DFT results

| Formula | Space group | Case | Method | Result | expt. |
|---|---|---|---|---|---|
| F6 Ni1 Th1 | Fm-3m, cubic | - | r2SCAN+U | electron DOS effective mass 44 m₀; 300 K effective density of conduction-band states NC 7.2e+21 cm^-3; gap to the next-higher conduction band in the same spin channel 0.00 eV; hole effective mass 20 m₀; mh* (DOS) 37 m₀; effective density of states for holes at T = 300 K 5.6e+21 cm^-3 | - |
| La1 Na3 Sc2 Se6 | C2/m, monoclinic | - | r2SCAN | r2SCAN Eg w/o SOC 1.95 eV | - |
| Co1 La1 O6 Te1 | P312, trigonal | - | r2SCAN+U | largest longitudinal component of the piezoelectric stress tensor in any direction 0.41 C m⁻²; highest longitudinal piezoelectric charge constant d 4.3 pC/N; largest shear piezoelectric modulus d 10.2 pC/N; hydrostatic d coefficient magnitude 0.0 pC/N; max. longitudinal piezo voltage constant g 33.5 mV m/N; highest thickness coupling coefficient k_t² 0.5 % | - |
| B4 Fe4 Mg1 | P42/n, tetragonal | - | r2SCAN | Fermi-level DOS projected onto Fe 3d orbitals (per eV per Fe atom) 0.35; Fermi-level DOS projected onto B 2p orbitals (per eV per B atom) 0.059 | - |
| Ag1 Co1 La2 | Amm2, orthorhombic | - | r2SCAN | unscreened plasma frequency 1.93 eV; Fermi-surface rms average of vF 2.37 ×10⁵ m/s; resistivity–mean free path product (ρλ) 33.5 ×10⁻¹⁶ Ω m²; smallest principal plasma frequency 1.67 eV; maximum plasma frequency 2.14 eV; figure of merit ρλ along the optimal transport axis 27.4 ×10⁻¹⁶ Ω m² | - |
| Ag1 B2 Cu1 F8 | P-3m1, trigonal | - | r2SCAN | EFG tensor eigenvalue Vzz for B -0.26 ×10²¹ V/m²; asymmetry parameter of the electric field gradient at B 0.00; abs(CQ) for B 0.258 MHz; position of the highest-frequency peak in the boron NQR spectrum 0.129 MHz | - |
| Ag3 Ca1 La2 | P4/mmm, tetragonal | - | r2SCAN | energy width ΔE of the hyperbolic window 0.00 eV; mean interband ε″ (800–2500 nm) 29 | - |
| La2MgPdO6 | P21/c | holes | HSE06 + SOC | thermoelectric power (TEP) at 300 K with doping of 1e+18 per cubic centimetre 707 μV/K; thermoelectric power (TEP) at 300 K with doping of 1e+19 per cubic centimetre 509 μV/K; thermoelectric power (TEP) at 300 K with doping of 1e+20 per cubic centimetre 313 μV/K; thermoelectric power (TEP) at 300 K with doping of 1e+21 per cubic centimetre 131 μV/K | - |
| Pd1 Pt1 Zn2 | P4/mmm, tetragonal | - | r2SCAN | G 68 GPa; modulus of elasticity 181 GPa | - |
| RbCsPtC2 | P3m1 | - | r2SCAN | mean atomic volume 28.0 Å^3/atom | - |
| β-NaGaO2 | - | Na self-interstitial (Na_i), in the growth limit that most favours this defect | r2SCAN with HSE06 band edges | charge-state +1 formation energy (EF at the VB maximum) -2.87 eV; charge-state 0 formation energy (EF at the VB maximum) 1.66 eV | - |
| Au3 Cu4 O12 Y1 | Im-3, cubic | - | r2SCAN shifted to the HSE06 gap | refractive index extrapolated to infinite wavelength 3.41; electronic part of the relative permittivity (εel) 11.6; n(589 nm) 5.30; photon energy at which the direct absorption coefficient reaches 1 μm⁻¹ 2.15 eV; theoretical absorption edge offset above Eg 0.20 eV; photon energy at which the direct absorption coefficient reaches 10 μm⁻¹ 2.21 eV | - |
| Co1 F9 Rb3 Zn2 | P-3m1, trigonal | - | r2SCAN+U | 2p-projected electron count per F site in the occupied bands 5.8; occupied F 2p band centre relative to the VBM -3.22 eV | - |
| Al2 Cu3 Nb1 Ni2 | P3m1, trigonal | - | vdW-DF-cx | near-Fermi-level density of states (DOS, window half-width ≈ 0.2 eV) 0.507 states/eV per atom | - |
| Ru1 Sn2 | I4/mcm, tetragonal | +2% isotropic strain within the (110) plane | r2SCAN | mean atomic volume 20.1 Å^3/atom | unstrained Ru1 Sn2 (I4/mcm): volume = 19.37 Å³/atom (diffraction) |
| chalcopyrite BeGeAs2 | - | C-on-As substitution (C_As), in the growth limit that most favours this defect | r2SCAN with HSE06 band edges | formation energy with the Fermi level at midgap 1.90 eV | - |
| LaCd(110) [Pm-3m]/RhTe(10-10) [P63/mmc] | - | - | r2SCAN+rVV10 | W_sep 2.31 J/m2; shortest distance across the interface 3.00 Å; work function of LaCd minus that of RhTe -1.53 eV | - |
| Si2Ge3 | C2/m | - | PET-OMAD-S (machine-learned potential) | average κL at 300 K 31.64 W/(m K); isotopically pure lattice thermal conductivity κ_pure at 300 K, averaged over x, y and z 34.50 W/(m K) | - |
| Au1 Ge4 Rb3 | Pmmn, orthorhombic | - | r2SCAN | effective mass of holes in the c direction 0.21 m₀; a-axis hole mass mh,a 3.5 m₀; m*h,b 48 m₀ | - |
| Ca2 La1 Mo1 O6 | P21/c, monoclinic | - | r2SCAN+U | EFG tensor eigenvalue Vzz for Ca -3.51 ×10²¹ V/m²; asymmetry parameter of the electric field gradient at Ca 0.89; abs(CQ) for Ca 3.46 MHz; position of the highest-frequency peak in the calcium NQR spectrum 0.679 MHz; EFG tensor eigenvalue Vzz for La -13.6 ×10²¹ V/m²; asymmetry parameter of the electric field gradient at La 0.60 | - |
| Ta3Mo5 | Immm | - | r2SCAN | Fermi-level density of states g(EF) in the presence of SOC 0.46 per eV per atom | - |
| Br6 O10 Pb13 | C2/c, monoclinic | - | r2SCAN | energy above hull (E_hull) 0.0 meV per atom; cohesive energy 3.78 eV/atom; density ρ 7.66 g cm⁻³; formation energy per atom including spin-orbit coupling -1.140 eV/atom | - |
| Bi1 Ca4 I1 Te2(100) surface | I4/mmm, tetragonal | 6.3 Å thick film | HSE06 | conduction band minimum below the vacuum level 2.46 eV | - |
| Co1 Ni4 Pd2(11-20) surface | R3m, rhombohedral | 3.9 Å thick film | PBEsol+DMFT | largest paramagnetic-state d-shell local moment at long times 1.767 μB; largest instantaneous d-electron local moment 1.947 μB | - |